We ran vdW-DF3-opt2 on B27 BFe and found that its spin moment at the Fe site is 1.16 μB. When it is measured, the ordered moment is 1.1 μB (for Fe, 4 K, magnetisation).
We ran revPBE+D3 on Fe2CoGa [F-43m] and found that its spin moment at the Fe site is 2.55 μB and its spin moment at the Co site is 1.08 μB.